- DyCo2Si2 (I4/mmm, Z = 2, diffraction): unit cell volume (lab-measured) 151 Å³, or 15.10 Å³ per atom
- Ba5Nb4O15 (P-3m1, Z = 1, powder XRD): unit cell volume (lab-measured) 342.4 Å³, or 14.27 Å³ per atom
- GdB12 (UB12 type, Fm-3m, 52 atoms per cell, X-ray powder diffraction): unit cell volume (lab-measured) 425.9 Å³, or 8.19 Å³ per atom
- FeI2 (CdI2 type, P-3m1, Z = 1, 298 K): unit cell volume (lab-measured) 94.94 Å³, or 31.65 Å³ per atom
- TiCo2 (hexagonal, P63/mmc, Z = 8): unit cell volume (lab-measured) 297.8 Å³, or 12.41 Å³ per atom
- MnInNi2 (Fm-3m, 16 atoms per cell): unit cell volume (lab-measured) 223.4 Å³, or 13.96 Å³ per atom
- AgGaS2 (chalcopyrite, I-42d, 16 atoms per cell): unit cell volume (lab-measured) 341 Å³, or 21.31 Å³ per atom
- MnH8C3N2O6 (Pna21, 80 atoms per cell, 290 K, diffraction): unit cell volume (lab-measured) 825.2 Å³, or 10.32 Å³ per atom
- Cd2Hg (MoSi2 type, I4/mmm, Z = 2): unit cell volume (lab-measured) 135.3 Å³, or 22.55 Å³ per atom
- CuI (F-43m, Z = 4): unit cell volume (lab-measured) 221.4 Å³, or 27.68 Å³ per atom
- Ba3Ta2NiO9 (P-3m1, Z = 1, diffraction): unit cell volume (lab-measured) 202.9 Å³, or 13.53 Å³ per atom
- AlPO4 (C8, quartz type, P3121, Z = 3, form stable below 800 C): unit cell volume (lab-measured) 228.7 Å³, or 12.71 Å³ per atom
- C5H3N2O2 (P21/c, 48 atoms per cell, 295 K, diffraction): unit cell volume (lab-measured) 526.2 Å³, or 10.96 Å³ per atom
- Na2NiScF7 (Imma, 44 atoms per cell, powder): unit cell volume (lab-measured) 564.7 Å³, or 12.83 Å³ per atom
- Sm2InGe2 (P4/mbm, Z = 2, single crystal, 120 K, single-crystal X-ray diffraction): unit cell volume (lab-measured) 232.3 Å³, or 23.23 Å³ per atom
- Mg23Al30 (ε, R-3, hexagonal axes, Z = 3, hexagonal cell of rhombohedral crystal, X-ray diffraction): unit cell volume (lab-measured) 3098 Å³, or 19.48 Å³ per atom
- NbO2 (I41/a, Z = 32, diffraction): unit cell volume (lab-measured) 1124 Å³, or 11.71 Å³ per atom
- V3Pb2Se5O18 (Pnma, 112 atoms per cell, 293 K, diffraction): unit cell volume (lab-measured) 1651 Å³, or 14.74 Å³ per atom
- Ta4Te16Pd3 (C2/m, Z = 2, diffraction): unit cell volume (lab-measured) 1208 Å³, or 26.26 Å³ per atom
- BaHoFe2O5 (Pmma, Z = 2, diffraction): unit cell volume (lab-measured) 232.9 Å³, or 12.94 Å³ per atom
- CsMnC3N3 (Fm-3m, Z = 8, 293 K, diffraction): unit cell volume (lab-measured) 1193 Å³, or 18.64 Å³ per atom
- LiGa (NaTl type, Fd-3m, 16 atoms per cell): unit cell volume (lab-measured) 238.3 Å³, or 14.90 Å³ per atom
- Eu2Mo3O12 (C2/c, 68 atoms per cell, 300 K, diffraction): unit cell volume (lab-measured) 942.4 Å³, or 13.86 Å³ per atom
- ZrAl2 (P63/mmc, 12 atoms per cell, 295 K, powder X-ray diffraction): unit cell volume (lab-measured) 211.6 Å³, or 17.63 Å³ per atom